Calculated properties

Calculations on C2Hf (P6/mmm, hexagonal) with LDA yield a DOS within ~0.2 eV of EF of 0.283 states/eV per atom and a ⟨vF⟩ of 8.769 10⁵ m/s. Calculations on A15 Mo3Os (Pm-3n, cubic) with PBE yield a DOS within ~0.2 eV of EF of 1.012 states/eV per atom. With PBE, we obtain for a film, in (010) orientation, of Al3Cu2 (around 9 Å thick, {331} surface in the parent cubic setting, substitutional Mg on the outermost Al sites) a DOS within ~0.2 eV of EF of 0.413 states/eV per atom. With LDA, we obtain for gamma-CuTi (P4/nmm, tetragonal) ((001) plane strained biaxially by +3%) a DOS within ~0.2 eV of EF of 0.615 states/eV per atom and a ⟨vF⟩ of 3.716 10⁵ m/s. Calculations on Hf2TiC3 (P-3m1) (on the lattice of Ta2TiC3) with PBE yield a DOS within ~0.2 eV of EF of 0.141 states/eV per atom. When unstrained TaC (Fm-3m) is measured, the plasma energy is 7.9 eV (fit to optical phase data). Calculations on TaC (P-62m) (on the lattice of TaN) with r2SCAN yield a DOS within ~0.2 eV of EF of 0.577 states/eV per atom, a polarization-averaged intraband plasma energy of 2.980 eV, a bare in-plane plasma frequency ωp,ab of 2.885 eV, a Drude plasma frequency for light polarized along c of 3.162 eV, an orientation-averaged ρλ product of 12.84 10⁻¹⁶ Ω m² and a basal-plane ρλ of 14.20 10⁻¹⁶ Ω m². Calculations on CHf2Ru (P63/mmc, hexagonal) with PBE yield a DOS within ~0.2 eV of EF of 0.621 states/eV per atom. With r2SCAN, we obtain for Ga3Zr (I4/mmm, tetragonal) a DOS within ~0.2 eV of EF of 0.256 states/eV per atom, a ⟨vF⟩ of 8.023 10⁵ m/s, a polarization-averaged intraband plasma energy of 5.268 eV, a bare in-plane plasma frequency ωp,ab of 5.424 eV, a Drude plasma frequency for light polarized along c of 4.942 eV and an orientation-averaged ρλ product of 15.45 10⁻¹⁶ Ω m². Calculations on Ni3Si (Pm-3m) (-0.8% uniaxial strain along [110]) with LDA (remark: doubtful) yield a DOS within ~0.2 eV of EF of 0.438 states/eV per atom. With MS2, we obtain for AgCd (Pm-3m) (-2.4% uniaxial strain along [111]) a DOS within ~0.2 eV of EF of 0.248 states/eV per atom and a ⟨vF⟩ of 15.29 10⁵ m/s. Calculations on AgTe3 (R3m, rhombohedral) (at the lattice parameters of InTe3) with AM05 yield a DOS within ~0.2 eV of EF of 0.633 states/eV per atom and a ⟨vF⟩ of 5.560 10⁵ m/s. Calculations on CsCl-type LuHg (Pm-3m) with optB88-vdW yield a DOS within ~0.2 eV of EF of 0.697 states/eV per atom and a ⟨vF⟩ of 5.004 10⁵ m/s. With PBE, we obtain for Pb (I41/amd) a DOS within ~0.2 eV of EF of 0.558 states/eV per atom. Calculations on LaIr2 (Fd-3m) with PBE (remark: doubtful) yield a DOS within ~0.2 eV of EF of 0.552 states/eV per atom. Calculations on a film, in (10-10) orientation, of NZr (thickness ~11 Å, C replacing the outermost N atoms) with PBEsol (remark: doubtful) yield a DOS within ~0.2 eV of EF of 0.427 states/eV per atom. With LDA, we obtain for LuAuGe (P63mc) (+4.5% biaxial strain in the (0001) plane) a DOS within ~0.2 eV of EF of 0.189 states/eV per atom, an elastic strain energy of 57.24 meV atom⁻¹ and an average in-plane stress (σxx + σyy)/2 (tensile > 0) of 10.06 GPa.